{"compound": "rhombohedral Y₂PtTe", "space_group": "R3m", "method": "DFT (PBEsol)", "wavenumber of the lowest-lying optical phonon at the Brillouin zone centre (negative if imaginary) [cm⁻¹]": 88.93}
{"compound": "trigonal zinc silicon nitride", "space_group": "P3m1", "system": "under uniaxial strain of +1.5% in the [112̄0] direction", "method": "HSE06 hybrid DFT", "calculated minimum direct energy gap [eV]": 1.977}
{"compound": "NiPd5Se8", "space_group": "F-43m", "method": "r2SCAN meta-GGA", "occupation n_3d per Ni atom": 8.8, "occupied Ni 3d band centre relative to EF [eV]": -1.76, "occupation n_4d per Pd atom": 8.8, "occupied Pd 4d band centre relative to EF [eV]": -3.80, "occupation n_4p per Se atom": 4.4, "occupied Se 4p band centre relative to EF [eV]": -3.91}
{"compound": "monoclinic C₂H₆N₄S", "space_group": "C2/c", "method": "HSE06 hybrid DFT", "calculated band gap [eV]": 4.2}
{"compound": "herzenbergite (tin monosulfide)", "system": "1.5 GPa", "method": "PET-OMAD-S (machine-learned potential)", "volume [A^3/atom]": 22, "measured": "SnS (Pnma) at ambient pressure: volume 24.54 Å³/atom (diffraction)"}
{"compound": "a-Hf₀.₇Sr₀.₃O₁.₇/4H-SiC heterojunction", "method": "r2SCAN meta-GGA", "remark": "a learned potential made the glass", "gate insulator density ρ_ins [g/cc]": 7.397, "electronic contribution to the insulator's dielectric constant": 3.642}
{"compound": "hexagonal K₃Ge₂Nb₃O₁₃", "space_group": "P6̄2m", "method": "r2SCAN+SOC", "Eg (r2SCAN+SOC) [eV]": 3.01}
{"compound": "monoclinic Ba₃Ta₂Se₈", "space_group": "P2", "method": "r2SCAN+rVV10", "energy above the convex hull [meV atom⁻¹]": 0.0, "atomization energy per atom [eV atom⁻¹]": 5.07, "volumetric mass density [g/cc]": 6.36, "ΔEf with SOC [eV atom⁻¹]": -1.607}
{"compound": "tetragonal Au₂NbGa", "space_group": "P4/mmm", "method": "r2SCAN meta-GGA", "Au–Ga nearest-neighbor distance [angstrom]": 2.82, "Au–Nb nearest-neighbor distance [angstrom]": 2.89}
{"compound": "CaCu5-type ThIr₅(101̄0)/chalcopyrite magnesium germanium phosphide (101) interface", "method": "r2SCAN+rVV10", "shortest interatomic distance across the interface [angstrom]": 2.29, "potential step due to the interface dipole [eV]": -0.675}
{"compound": "trigonal Cd₂MgS₂Te", "space_group": "P3m1", "method": "DFT (PBEsol)", "wavenumber of the lowest-lying optical phonon at the Brillouin zone centre (negative if imaginary) [cm⁻¹]": 31.01, "lattice thermal conductivity at 300 K, averaged over x, y and z [W/(m·K)]": 5.001, "basal-plane (⊥ c) lattice thermal conductivity at T = 300 K [W/(m·K)]": 5.862, "lattice thermal conductivity in the c direction at 300 K [W/(m·K)]": 3.279, "orientation-averaged phonon thermal conductivity at 300 K for isotopically pure material [W/(m·K)]": 5.133}
{"compound": "tetragonal copper tungsten sulfide", "space_group": "P4̄2c", "method": "DD-r2SCANH with spin-orbit coupling", "calculated band gap [eV]": 2.5, "measured": "Cu2WS4 (I-42m): optical gap 2.1 eV (roughly, at an unstated temperature, by diffuse reflectance, on a powder)"}
{"compound": "tetragonal garnet calcium metagermanate", "system": "interstitial hydrogen", "method": "DD-RSH-CAM", "(+1/−1) charge transition level above the VBM [eV]": 5.70, "(+1/−1) charge transition level below the CBM [eV]": 0.70}
{"compound": "triclinic tungsten thiotetrachloride", "space_group": "P1̄", "system": "0.5 GPa", "method": "rVV10", "remark": "without LO-TO splitting", "highest optical phonon frequency at Γ [cm⁻¹]": 540}
{"compound": "Fddd TiSi2(111) on P-3m1 MgBe2N2(10-11)", "method": "r2SCAN+rVV10", "remark": "this method failed a lab check: work of separation", "separation work [J/m^2]": 0.75}
{"compound": "tetragonal Cu₂GaBSe₄", "space_group": "I4̄", "system": "600 K", "method": "r2SCAN meta-GGA", "phonon thermal conductivity (κph) [W/(m·K)]": 2.5, "isotopically pure κph [W/(m·K)]": 2.5, "κ_lat (grain size 100 nm) [W/(m·K)]": 1.6, "thermal diffusivity of the lattice [mm²/s]": 1.2, "ρc_v [MJ/(m³ K)]": 2.09, "heat-capacity-weighted phonon–phonon linewidth in per cent of frequency": 4.5}
{"compound": "rhombohedral RaSrSTe", "space_group": "R3m", "method": "PET-MAD-S 1.6 (machine-learned potential)", "volume [A^3/atom]": 37}
{"compound": "monoclinic Sr₄Cu₂O₇", "space_group": "P2₁/c", "system": "copper self-interstitial, in equilibrium with the competing phases the host would decompose into", "method": "r2SCAN with HSE06 band edges", "remark": "further charges may be stable", "defect formation energy E^f for a mid-gap Fermi level [eV]": 2.03}
{"compound": "trigonal Nb₅WC₃N₃", "space_group": "P3m1", "system": "-2.25% biaxial strain parallel to (101̄0)", "method": "PET-OMAD-S (machine-learned potential)", "strain energy per atom [meV atom⁻¹]": 22.59, "mean in-plane stress σ∥ (positive = tensile) [GPa]": -15.75}
{"compound": "TiNiGe", "space_group": "P31m", "system": "neutral Ge vacancy (next to 3 Ni and 6 Ti), 27-atom cell", "method": "r2SCAN meta-GGA", "density of states N(E) averaged over approximately EF ± 0.4 eV [states/eV per atom]": 0.747}
{"compound": "hexagonal HfPtGa", "space_group": "P6₃/mmc", "method": "optB88-vdW", "density of states N(E) averaged over approximately EF ± 0.2 eV [states/eV per atom]": 0.526, "modulus of rigidity (Hill average) [GPa]": 55.93, "polycrystalline Young's modulus (Hill) [GPa]": 150.2, "single-crystal elastic constant C11 [GPa]": 287.8, "single-crystal elastic constant C12 [GPa]": 131.9, "single-crystal elastic constant C13 [GPa]": 114.4}
{"compound": "2H-barium manganite", "space_group": "P6₃/mmc", "method": "r2SCAN meta-GGA", "volumetric mass density [g/cc]": 5.88, "energy above the lowest-energy combination of other phases [meV atom⁻¹]": -29, "atomization energy per atom [eV atom⁻¹]": 5.38, "measured": "BaMnO3 (β, hexagonal, P63/mmc): density 6.07 g/cm³ (pycnometry)"}
{"compound": "rhombohedral Na₃VO₄·3H₂O", "space_group": "R3", "method": "r2SCAN meta-GGA", "vibrational free energy at 50 K [meV atom⁻¹]": 153, "vibrational free energy at 100 K [meV atom⁻¹]": 151, "vibrational free energy at 200 K [meV atom⁻¹]": 144, "vibrational free energy at 298 K [meV atom⁻¹]": 131, "vibrational free energy at 600 K [meV atom⁻¹]": 62, "vibrational free energy at 1000 K [meV atom⁻¹]": -75}
{"compound": "MgSc4Se5", "space_group": "I4/m", "method": "r2SCAN meta-GGA", "occupation n_3d per Sc atom": 2.0, "occupied Sc 3d band centre relative to EF [eV]": -3.24, "occupation n_4p per Se atom": 4.9, "occupied Se 4p band centre relative to EF [eV]": -5.28}